DFT results

We ran hybrid DFT (HSE06) on rhombohedral Ra₂BiAt (R3̄m, rhombohedral) and found that its calculated min. direct gap is 1.16 eV, its calculated band gap with SOC is 0.60 eV and its calculated direct band gap with SOC is 0.60 eV.
We ran DFT (r2SCAN) on Ni3Te4Se2 (C2/m) and found that its DOS(E_F) (with SOC) is 0.52 per eV per atom.
We ran DFT (PBEsol) on cubic MoPtAgAl (F4̄3m, cubic) and found that its minimum optical phonon frequency ω_min at the Γ point (imaginary modes negative) is 118.8 cm-1.
When H in an interstitial position (Hᵢ) in trigonal Sm₆Ge₂RuS₁₄ (P3, trigonal) is calculated with the study of a defect (r2SCAN, against HSE06's band edges), the defect formation enthalpy at mid-gap E_F under the growth conditions most favourable to the defect is 1.16 eV.
We ran SCAN+rVV10 on Hf substituting for Sc in ScCuIn (P63/mmc) (1 in 12) (remark: doubtful: it includes the strain energy of another functional's geometry) and found that its substitution energy E_sub is 0.75 eV.
When tetragonal Sr₂BiGaO₆ (I4/m, tetragonal) is calculated with DFT (r2SCAN), the unsigned quadrupole coupling constant (QCC) of Bi is 5.41 MHz, the highest ν_NQR(Bi) is 0.902 MHz, the gallium electric field gradient (V_zz) is 2.99 ×10²¹ V/m², the EFG asymmetry (Ga) is 0.00, the unsigned quadrupole coupling constant (QCC) of Ga is 12.4 MHz and the highest ν_NQR(Ga) is 6.19 MHz.
We ran hybrid DFT (HSE06) on tetragonal Cs₂ZnF₅ (P4/mmm, tetragonal) (-1% biaxial strain in the (001) plane) and found that its minimum optical phonon frequency ω_min at the Γ point (imaginary modes negative) is 53.95 cm-1.
When cubic Ba₄Cu₃TiO₉ (Pm3̄n, cubic) is calculated with DFT (r2SCAN), the V/N is 14.4 A^3/atom.
We ran DFT (r2SCAN) on the (110) surface of HfO2 (Pca21) (ending in 2 O over O) and found that its Δz of surface O (positive away from the slab center) is -0.03 Å.
When tetragonal BeZnGe₂As₄ (I4̄, tetragonal) (-1% uniaxial strain along [110]) is calculated with DFT (r2SCAN), the minimum optical phonon frequency ω_min at the Γ point (imaginary modes negative) is 90.12 cm-1.
We ran DFT (r2SCAN) on MgPtZn2 (Pmmn) and found that its unsigned quadrupole coupling constant (QCC) of Zn is 7.25 MHz and its highest ν_NQR(Zn) is 2.03 MHz.
When rhombohedral Ca₂PtGa (R3m, rhombohedral) is calculated with r2SCAN+rVV10, the unscreened intraband plasma energy is 4.47 eV, the minimum Drude plasma frequency over polarization directions is 4.22 eV, the first (lowest) plasmon energy is 8.35 eV, the plasmonic quality factor −ε_1/ε_2 at 633 nm is 0.99, the total solar absorptance of an opaque surface is 34 % and the daylight transmission at 10 nm thickness is 53 %.
We ran DFT (r2SCAN) on orthorhombic Hf₅Ir₆Zn (Immm, orthorhombic) and found that its reflectance at 450 nm is 45 %, its reflectance at 550 nm is 48 %, its reflectance at 633 nm is 51 % and its reflectance at 650 nm is 53 %.
We ran DFT (r2SCAN) on tetragonal LiCa₂CuN₂ (P4₂/mnm, tetragonal) and found that its E_above_hull is 0.0 meV atom⁻¹, its atomisation energy per atom is 3.96 eV atom⁻¹ and its ρ is 3.25 g/cm³.
We ran optB88-vdW on orthorhombic ScPdAg (Cmcm, orthorhombic) and found that its DOS within ~0.2 eV of E_F is 0.499 states/eV per atom.
We ran DFT (r2SCAN) on tetragonal Zr₃Tc₂Au (P4/mmm, tetragonal) and found that its calculated E_gap is 0.00 eV.
When NbVTe4 (P2/m) is calculated with r2SCAN+rVV10, the logarithmic volume derivative of the magnetic moment is 0.41 and the hydrostatic bulk modulus is 28.7 GPa.
We ran DFT (r2SCAN) on the (012) surface of orthorhombic HoScPd (Pnma, orthorhombic) and found that its work function Φ is 3.28 eV.
When Rb2KNaI4 (P2/m) is calculated with r2SCAN+rVV10, the electron DOS mass m_de is 0.33 mₑ, the effective conduction band density of states (300 K) is 4.7e+18 cm⁻³, the E_CB2 − E_CB1 is 0.77 eV, the hole effective mass is 2.5 mₑ, the effective hole mass for density of states calculations is 4.2 mₑ and the valence-band effective DOS at 300 K is 2.1e+20 cm⁻³.
We ran hybrid DFT (HSE06) on tetragonal BaErMn₂O₅ (P4/nmm, tetragonal) (remark: 4f moments left out) and found that its magnitude of the largest Mn magnetic moment within atomic spheres is 3.94 μB.
We ran DFT (r2SCAN) on cubic Ba₂NiTeO₆ (Fm3̄m, cubic) (remark: not the ground state) and found that its V/N is 13.3 A^3/atom. When Ba2NiTeO6 (R-3m) is measured, the volume is 13.87 Å³/atom (diffraction).
When nadorite (PbSbO₂Cl) is calculated with DFT (r2SCAN), the c-axis electron effective mass is 0.30 mₑ, the electron effective mass m_e* along the a direction is 0.33 mₑ and the b-axis electron effective mass is 0.44 mₑ.
We ran DFT (r2SCAN) on the (111) surface of cubic Ta₃AgAl₂C (Fd3̄m, cubic) and found that its surface formation energy is 2.22 J/m².
When Er6MnBi2 (P-62m) is calculated with r2SCAN+rVV10, the Bi 6p electron count per atom (filled states) is 3.8 and the centre of gravity of the occupied Bi 6p states with respect to the Fermi energy is -3.29 eV.
When P63/mmc Nb4AlC3(0001) on Fm-3m NbN(100) is calculated with r2SCAN+rVV10, the ideal work of separation is 3.03 J/m², the shortest interatomic distance across the interface is 2.16 Å and the contact potential difference Φ(Nb₄AlC₃) − Φ(NbN) is 1.36 eV.
We ran TPSSh on rhombohedral LiFeHf₂O₆ (R3, rhombohedral) and found that its magnetization M is 0.50 μ_B/atom.
We ran DFT (r2SCAN) on monoclinic La₄N₂Se₃ (C2/c, monoclinic) and found that its calculated E_gap is 1.93 eV.
When monoclinic FeNiP₄ (P2/m, monoclinic) is calculated with DFT (r2SCAN), the d_NN(Fe–P) is 2.21 Å, the shortest P–P bond length is 2.21 Å and the d_NN(Ni–P) is 2.27 Å.
We ran DFT (r2SCAN) on monoclinic Ni₄ZnSb (C2/m, monoclinic) and found that its unsigned quadrupole coupling constant (QCC) of Sb is 107 MHz and its highest ν_NQR(Sb) is 32.0 MHz.
When orthorhombic CaHfO3 (Pnma) (gap: HSE06, wavelength: 589, thickness: 500) is calculated with r2SCAN with independent particles and HSE06's gap, at long wavelengths, the independent-particle refractive index in the long-wavelength limit is 1.96 and the long-wavelength birefringence in the independent-particle approximation is 0.015.
When tetragonal Zr₄NbC₄ (I4/m, tetragonal) is calculated with DFT (r2SCAN), the Nb magnetic moment is 0.13 μB.
We ran r2SCAN+U on Cu2Co3O5 (P-3m1) and found that its formation energy from the elements is -1.01 eV atom⁻¹.